## ordered CdS$_{0.2}$Se$_{0.2}$Te$_{0.6}$ (R3m)
GGA-PBEsol results
heat of formation: -0.4 eV per atom

## LuBiO$_{3}$ (lutetium bismuth oxide) (R3c)
r2SCAN meta-GGA results
energy above the convex hull: 42 meV/atom
E$_{coh}$: 5.56 eV per atom
density: 9.41 g/cm3
formation energy per atom including spin-orbit coupling: -2.437 eV per atom

## Y$_{4}$AlSe$_{2}$ (yttrium aluminum selenide) (Cmcm)
optPBE-vdW results
N(E) within ~0.4 eV of E$_{F}$: 0.706 states/eV per atom

## UTa2OS6Cl6 (P-1)
r²SCAN+rVV10 results
effective electron mass at 3° to the a direction: 11 m_e

## MgAl$_{2}$Te$_{4}$ (magnesium aluminum telluride) (I$\bar{4}$)
r²SCAN+rVV10 and r²SCAN results
remark: signs depend on the cell's orientation
e$_{14}$ component of the piezoelectric stress tensor: 0.11 C/m²
e$_{15}$ component of the piezoelectric stress tensor: -0.01 C/m²
e$_{31}$ component of the piezoelectric stress tensor: -0.02 C/m²
e$_{36}$ component of the piezoelectric stress tensor: 0.13 C/m²

## YMn2Co2 (I4/mmm)
MACE-MPA-0 (machine-learned potential) results
remark: not the ground state
heat of formation: 0.0 eV per atom

## Sc$_{3}$Ni$_{3}$Al intermetallic (Cmcm)
r²SCAN with the coupling to phonons results
r2SCAN Sommerfeld coefficient: 11.67 mJ/(mol K²)

## Y$_{2}$IrPt$_{3}$Ge$_{4}$ (yttrium iridium platinum germanide) (P$\bar{4}$m2)
r2SCAN meta-GGA results
main component V$_{zz}$ of the EFG tensor at Y: 3.45 ×10²¹ V/m²
Y-site field-gradient asymmetry parameter: 0.16

## Na$_{2}$PbNiO$_{4}$ (sodium lead nickel oxide) (I$\bar{4}$2d), temperature: 300
Boltzmann equation in PET-OMat, on a structure that the potential relaxed and DFT didn't results
average phonon thermal conductivity at 300 K from Boltzmann transport with an ML potential: 3.53 W/mK
κ$_{ph}$ at 300 K along the most thermally conductive direction, from the BTE using a machine learning potential (MLP): 3.56 W/mK
κ$_{L}$ along the lowest-κ direction at 300 K (MLIP, BTE): 3.46 W/mK
κ$_{L}$,max/κ$_{L}$,min at 300 K (MLIP, BTE): 1.03
directionally averaged lattice thermal conductivity κ$_{L}$ of the isotopically pure crystal at 300 K from the phonon BTE with an ML potential: 3.53 W/mK
average fractional linewidth Γ/ω at T = 300 K from the phonon BTE with an ML potential: 2.72 %

## NiGe$_{2}$ (nickel digermanide) (Pnnm)
DFT-LDA results
atomic volume: 15 A^3/atom

## HfGeTe$_{4}$ (Cmc2$_{1}$)
r²SCAN+D4 results
atomic volume: 30 A^3/atom
experimental value: volume 29.03 Å³/atom (290 K, diffraction)

## chalcopyrite copper aluminum diselenide (I$\bar{4}$2d), Al 2p3/2
HSE06 hybrid DFT results
VBM-referenced binding energy (BE): 73.56 eV

## Pd5Si (C2/m)
r2SCAN meta-GGA results
real part of the dielectric function at 633 nm: -11
imaginary part of the dielectric function at 633 nm: 20

## Bi$_{5}$Cu$_{4}$S$_{10}$ (bismuth copper sulfide) (C2/m)
r2SCAN meta-GGA results
atomic volume: 22 A^3/atom
experimental value: volume 22.17 Å³/atom (diffraction)

## beta-gallium oxyhydroxide, at 300 K
r2SCAN meta-GGA results
single-grain lattice thermal conductivity κ$_{l}$ (a axis, 100 nm grain): 12 W/mK
grain-interior phonon thermal conductivity parallel to b at 100 nm grain size: 6.4 W/mK
intragranular κ$_{lat}$ along the c axis (grain size 100 nm): 7.0 W/mK

## SrZr$_{0.625}$Hf$_{0.375}$O$_{3}$ (I4/mcm), substitutionally disordered alloy
r2SCAN meta-GGA results
remark: The cell didn't keep the structure that is given, since the atoms of one kind of site moved 0.36 Å together, so its values are those of a distorted form
atomic volume: 14 A^3/atom

## film of TaN(10$\bar{1}$0) [P$\bar{6}$m2] on cubic Li$_{2}$Se(110)
r²SCAN+rVV10 with HSE06 band edges results
remark: this method failed a lab check: a barrier's change between two metals on one substrate
Φ$_{Bn}$: 2.74 eV
Φ$_{Bp}$: 0.93 eV

## SrMg2Zn2In2 (R-3m), (11-20) surface, 4.6 Å film
r²SCAN+D3(BJ)+SOC results
remark: doubtful: it includes the strain energy of another functional's geometry
E$_{surf}$: 0.8 J/m²

## Bi$_{6}$HfO$_{8}$(PO$_{4}$)$_{2}$ (C2), $\mathrm{Hf_{i}}$ center, in the growth that favours it most
r²SCAN with HSE06 band edges results
remark: further charges may be stable
formation energy (E$_{F}$ = E$_{g}$/2): 3.17 eV

## 2H-tungsten disulfide
r²SCAN+rVV10 and r²SCAN results
mean longitudinal optical phonon energy: 46 meV

## Nb$_{2}$WMo$_{2}$S$_{10}$ (niobium tungsten molybdenum sulfide), $\mathrm{Re_{Mo}}$ center (site 2 of 2) in a sheet, 1 in 4
rev-vdW-DF2 results
E$_{vac}$ − E$_{F}$: 6.0 eV

## chalcopyrite CuBSe$_{2}$ (I$\bar{4}$2d), $\mathrm{P_{Cu}}$ center, 1 in 8
r2SCAN meta-GGA results
substitution energy E$_{sub}$: 3.3 eV

## CsGeBiBr$_{6}$ (P312)
PET-OMAD-S (machine-learned potential) results
elastic constant C$_{44}$: 4.71 GPa
ν (Hill average): 0.359
speed of sound (longitudinal, polycrystalline): 2.102 km s⁻¹
polycrystalline shear wave velocity: 0.985 km s⁻¹
Debye temperature Θ$_{D}$ from the average sound velocity: 95.98 K

## Fe$_{3}$Pt$_{12}$Al intermetallic (P4/mmm), +2.25% biaxial strain in the (001) plane, other dimensions held
MACE-MPA-0 (machine-learned potential) results
E(ε) − E(0): 22.82 meV/atom
⟨σ$_{∥}$⟩ (tension positive): 10.14 GPa